Simulation summary

1. pyrochlore ytterbium dititanate: AM05 cell volume per atom 11.4 Å3/atom; vs observed: volume 11.68 Å³/atom (diffraction)
2. C12H4Cl4S4 [P21/c], at 3 GPa: HSE06+D3(BJ) conduction-band effective mass 6.78 m0